First-principles data

[r2SCAN+U] Li2MnO3 (space group R-3m): theoretical density = 2.88 g cm⁻³; vs observed: Li2MnO3 (monoclinic, C2/m): density = 3.9 g/cm³
[HSE06] KBiCl2F6 (space group P6_3/mmc): calculated smallest valence-to-conduction band separation at the same k-point = 2.77 eV
[r2SCAN] ScAu2Bi (space group P4/mmm): theoretical density = 12.93 g cm⁻³, formation energy with respect to competing phases = 233 meV/atom, E_coh per atom = 3.71 eV/atom, DOS(E_F) = 0.46 per eV per atom
[PET-OMat-S (machine-learned potential)] Ca2PCl (space group R-3m): lowest zone-centre optic mode frequency (negative when imaginary) = 79.06 cm⁻¹, average κ_L at 300 K = 2.150 W m⁻¹ K⁻¹, lattice thermal conductivity perpendicular to the c axis at 300 K = 2.571 W m⁻¹ K⁻¹, c-axis lattice thermal conductivity at 300 K = 1.308 W m⁻¹ K⁻¹, average κ_L at 300 K (isotopically pure) = 2.182 W m⁻¹ K⁻¹
[PBE+D3(BJ)] β-H2CdO2, +1% (0001) biaxial strain: volume per atom = 10.0 A^3/atom; vs observed: unstrained H2CdO2 (Cm): volume = 9.85 Å³/atom (diffraction)
[r2SCAN] RbMgAs (space group P4/nmm): theoretical density = 3.56 g cm⁻³, formation energy with respect to competing phases = -116 meV/atom, E_coh per atom = 2.60 eV/atom
[WC] KMgBi (space group P4/nmm) (remark: doubtful: it includes the strain energy of another functional's geometry): formation energy from the elements = -0.52 eV/atom
[optB86b-vdW] AcCl2F (space group P2_1/m): theoretical density = 5.43 g cm⁻³, formation energy with respect to competing phases = 11 meV/atom
[PBE+D3(BJ)] W2MoS6 (space group Cm), 2D sheet, 2-layer (remark: doubtful): surface electron affinity (EA) = 3.98 eV
[PBEsol] Hf2ZrC2N (space group P-3m1): bulk modulus B_0 = 253 GPa
[r2SCAN] Rb2Pb2Si4O11 (space group P-1): formation energy with respect to competing phases = 15 meV/atom
[r2SCAN] TlBCl4 (space group P-42_1c): formation energy from the elements = -1.17 eV/atom
[r2SCAN+rVV10] InAlN2 (space group R3m), +3% biaxial strain in the (0001) plane, other dimensions held: conduction-band effective mass = 0.14 m0
[AFQMC on the volume (against r2SCAN)] rock-salt cesium hydride (space group Fm-3m): auxiliary-field quantum Monte Carlo correction to the volume = -3.8 %
[PBEsol] NbZrN2 (space group P4/nmm): bulk modulus B_0 = 293 GPa
[PBE] zinc-blende boron phosphide, -1% uniaxial deformation along [111]: calculated direct band gap = 3.312 eV; vs observed: BP (F-43m): smallest direct gap = 4.25 eV (film, photo- and electroreflectance)
[r2SCAN+rVV10] CsSrH3 (space group Pm-3m): magnetic moment per atom = 0.00 μB per atom
[r2SCAN] Lu2PdAl (space group Fm-3m): theoretical density = 9.53 g cm⁻³, formation energy with respect to competing phases = 66 meV/atom, E_coh per atom = 4.72 eV/atom, DOS(E_F) = 0.56 per eV per atom
[r2SCAN+rVV10] RhTeCl (space group C2/m): formation energy from the elements = -0.71 eV/atom
[r2SCAN+rVV10] La3Ge3Br2 (space group C2/m): largest principal value of the plasma frequency tensor = 2.77 eV, intermediate-to-minimum plasma frequency ratio = 1.8
[vdW-DF2] NaLiNb2O6 (space group R3): calculated direct band gap = 3.302 eV
[r2SCAN+rVV10] ErSCl (space group Pmmn) (remark: 4f moments left out): magnetic moment per atom = 0.00 μB per atom
[PET-OMat-S (machine-learned potential)] AlBP2 (space group P-4m2), -2.25% (110) biaxial strain: lowest zone-centre optic mode frequency (negative when imaginary) = 190.1 cm⁻¹
[r2SCAN] BaSrPd4 (space group F-43m): theoretical density = 8.64 g cm⁻³, formation energy with respect to competing phases = 15 meV/atom, E_coh per atom = 4.01 eV/atom, DOS(E_F) = 0.26 per eV per atom
[r2SCAN] Pd3H4 (space group Pm-3m): theoretical density = 8.77 g cm⁻³, formation energy with respect to competing phases = 62 meV/atom, E_coh per atom = 3.12 eV/atom, DOS(E_F) = 0.12 per eV per atom
[r2SCAN] B2CTe, 2D sheet: N(E) within ~0.2 eV of E_F = 0.371 states/eV per atom
[r2SCAN+U] layered LiVO2: volume per atom = 8.9 A^3/atom
[r2SCAN, averaged at 300 K] Li2CaGeO4 (lithium calcium germanate) (space group I-42m): avg. m_h* = 2.86 m0
[r2SCAN] Li5Nb5W3O24 (space group R3): formation energy from the elements = -2.63 eV/atom
[PBE0@PBE] SrAs2O6 (space group P-31m), in the unit cell of SrSb2O6: calculated band gap = 3.86 eV
[PBEsol+DMFT at 600 K with a fixed double counting] KFeAs2 (space group P2_1/m), double counting: fixed, kelvin: 600: magnetic-ion contribution to the states at the poorer edge of the DMFT gap (0 if there is no gap or a wide band sets it) = 0.0 %
[r2SCAN+U] TlVF4 (space group P4/mbm): theoretical density = 5.98 g cm⁻³, formation energy with respect to competing phases = 14 meV/atom